The ionization energy of arsenic (As) is 9.79 eV. What is the ionization energy of selenium (Se)? It is 9.75 eV. For bromine (Br), the ionization energy is 11.81 eV. The ionization energy of the krypton (Kr) atom is 14.00 eV.